First-principles data

antiferroelectric orthorhombic HfO$_{3}$Pb was studied in rev-vdW-DF2, where its isotropic shear modulus equals 76.9 GPa, its isotropic Young's modulus equals 194 GPa, its isotropic Poisson's ratio equals 0.260, its elastic constant C11 equals 211 GPa, its elastic constant C12 equals 92.4 GPa and its elastic constant C13 equals 60.9 GPa.

Within revPBE, akimotoite (MgO$_{3}$Si) (space group R$\bar{3}$) is found to have an isotropic shear modulus of 111 GPa, an isotropic Young's modulus of 277 GPa, an isotropic Poisson's ratio of 0.242, an elastic constant C11 of 401 GPa, an elastic constant C12 of 133 GPa and an elastic constant C13 of 61.1 GPa. When MgO3Si (R-3) is measured, the shear modulus is 130 GPa (Brillouin scattering), the Poisson's ratio is 0.24 (akimotoite), the C11 is 472 GPa (ilmenite structure, 298 K), the C12 is 168 GPa (ilmenite, single crystal) and the C13 is 78 GPa (single crystal, Brillouin spectroscopy at room conditions). When MgO3Si (phase not stated) is measured, the Young's modulus is 90 GPa (ceramic).

Within rev-vdW-DF2, AgAuTe$_{4}$ (space group P2/c) is found to have an isotropic shear modulus of 21.4 GPa, an isotropic Young's modulus of 53.8 GPa, an isotropic Poisson's ratio of 0.257, an elastic constant C11 of 62.2 GPa, an elastic constant C12 of 29.6 GPa and an elastic constant C13 of 22.5 GPa.

AlB2-type B$_{2}$Mg was studied in r²SCANh, where its isotropic shear modulus equals 128 GPa, its isotropic Young's modulus equals 301 GPa, its isotropic Poisson's ratio equals 0.175, its elastic constant C11 equals 439 GPa, its elastic constant C12 equals 59.3 GPa and its elastic constant C13 equals 36.1 GPa. When B2Mg (P6/mmm) is measured, the shear modulus is 115.6 GPa (polycrystal, 295 K, resonant ultrasound spectroscopy), the Young's modulus is 385 GPa (single crystal, 60 mN load, inclusion grains in sintered sample, nanoindentation) and the Poisson's ratio is 0.181 (ceramic, resonant ultrasound spectroscopy).